First-principles data

TiGe2O6 (C2/c), electrons | HSE06+SOC | Seebeck coefficient at 600 K (doping 1e+18 per cm³): -743 μV/K | Seebeck coefficient at 600 K (doping 1e+19 per cm³): -545 μV/K | Seebeck coefficient at 600 K (doping 1e+20 per cm³): -349 μV/K | Seebeck coefficient at 600 K (doping 1e+21 per cm³): -167 μV/K
C₁₀H₁₄CdN₈O₂ (P1̄) | r2SCAN+rVV10 | shear modulus: 5.6 GPa | Young's modulus: 14.8 GPa | Poisson ratio: 0.33 | density: 1.85 g/cm³ | hydrostatic bulk modulus: 12.8 GPa | universal anisotropy index: 4.1
Y4CoSn8 (Pmm2) | DFT (r2SCAN) (remark: metallic, and in good metals electrons carry most of the heat) | bulk over shear modulus: 1.70 | longitudinal sound speed: 4.11 km/s | transverse sound speed: 2.36 km/s | mean sound speed: 2.62 km/s | Debye temperature: 267 K | minimum lattice thermal conductivity: 0.58 W/(m K)
Bi₂ZnCuY₂O₂ (P4̄m2) | r2SCAN+rVV10 | density of states within about 0.2 eV of the Fermi level: 0.142 states/eV per atom
rock salt InP | DFT (r2SCAN) | mean Bader basin volume (In): 17.5 Å³ | mean Bader basin volume (P): 24.0 Å³
KMo2O2F9 (P2/c) | r2SCAN+rVV10 | hole mass (at 3° from a): 10 m_e | hole mass (along b): 16 m_e | hole mass (at 3° from the normal to the ab plane): 22 m_e
Mo₂CaBaO₈ (I4̄m2) | DFT (r2SCAN) | energy above hull: 84 meV/atom | cohesive energy: 5.85 eV/atom | density: 4.02 g/cm³
CsTi3Bi5 (P6/mmm) | r2SCAN+D4, Reuss's bound, as under hydrostatic pressure | bulk modulus: 22 GPa
CoLiPO₄ (C2/c) | hybrid DFT (HSE06) | computed band gap: 4.6 eV; vs experimental value: CoLiPO4 (Pnma): optical gap 4.6 eV (powder, main absorption edge in diffuse reflectance)
AlB2N3 (Cmc21), +2% biaxial strain in the (001) plane | HSE06+BSE | binding energy of the lowest direct exciton: 0.402 eV | refractive index at 589 nm with excitons: 2.179
SnIn₃Mg₂ (Fmmm) | DFT (r2SCAN) | interband ε2 (0.5 eV): 157 | interband ε2 (0.75 eV): 99 | interband ε2 (1 eV): 71 | interband ε2 (1.25 eV): 51 | interband ε2 (1.5 eV): 35 | interband ε2 (2 eV): 15
CaCuSi4O10 (P4/ncc) | DFT (r2SCAN) (remark: without LO-TO splitting) | top optical phonon: 1293 cm-1
PdCa₂O₄ (Pbam), at a temperature of 600 K | DFT (r2SCAN) | median free path (heat carriers): 12 nm | median speed (heat carriers): 3.5 km/s | median lifetime (heat carriers): 3.2 ps
Al₂RuTi (F4̄3m), (001) in-plane biaxial strain of +1.2% | PBEsol on HSE06 bands+SOC | electron mobility at 300 K (mean over directions): 165.9 cm²/(V s) | electron mobility at 300 K (in the strained plane, on average): 178.5 cm²/(V s) | electron mobility at 300 K (normal to the strained plane): 140.8 cm²/(V s)
AlCuNi₃Y (P2/m) | DFT (r2SCAN) | plasma frequency: 4.65 eV | rms Fermi velocity: 4.46 ×10⁵ m/s | resistivity times mean free path: 11.0 ×10⁻¹⁶ Ω m² | lowest plasma frequency: 4.19 eV | highest plasma frequency: 5.25 eV | resistivity times mean free path along best axis: 8.31 ×10⁻¹⁶ Ω m²
SnCa₂O₄ (Cmce) | hybrid DFT (HSE06) | energy of formation: -2.5 eV/atom
Pd3Ni on amorphous ZrO2 | r2SCAN with HSE06 band edges (remark: a learned potential made the glass; doubtful) | hole barrier: 3.066 eV
zinc blende GeSi (F4̄3m), Al_Si | DD-RSH-CAM | transition level above valence band (0/-1): 0.03 eV | transition level below conduction band (0/-1): 0.97 eV
GaInCu₂Se₄ (I4̄2m) | r2SCAN+SOC (remark: The undoped crystal's own electrons and holes change the coefficient by 10 μV/K or more up to 10¹⁹ per cm³ at 300 K, up to 10¹⁹ at 600 K and up to 10²⁰ at 900 K, and the second set's often at heavier doping and lower temperature too. Those values, of which some even have their sign reversed, hang on the gap, and on giving electrons and holes the same relaxation time. r2SCAN usually makes a gap too narrow. HSE06 gives these bands a gap of 0.78 eV) | undoped Seebeck coefficient (300 K): -131 μV/K | undoped Seebeck coefficient (600 K): -84 μV/K | undoped Seebeck coefficient (900 K): -73 μV/K
Mo₂V₃NbSi₂ (Pmm2) | optB88-vdW (remark: doubtful: it includes the strain energy of another functional's geometry) | energy of formation: -0.3 eV/atom
AsSe₂ (C2), nanosheet, 2-layer-thick film | DFT-LDA | hole mass (harmonic mean over directions): 0.403 m_e
β-TeO₃(011̄2)/tetragonal ZrO₂(001) | r2SCAN+rVV10 | work of separation: 2.52 J/m² | shortest distance across: 1.90 Å | interface dipole: 1.55 eV
ZnCa₅O₆ (C2/m), V_O, Wyckoff position 8j (0.24, 0.34, 0.75), chemical potential limit giving the lowest defect formation energy | r2SCAN with HSE06 band edges (remark: further charges may be stable) | formation energy with Fermi level in mid gap: 1.82 eV
MoHf₃C₄ (Cmmm) | r2SCAN+rVV10 | energy of formation: -0.9 eV/atom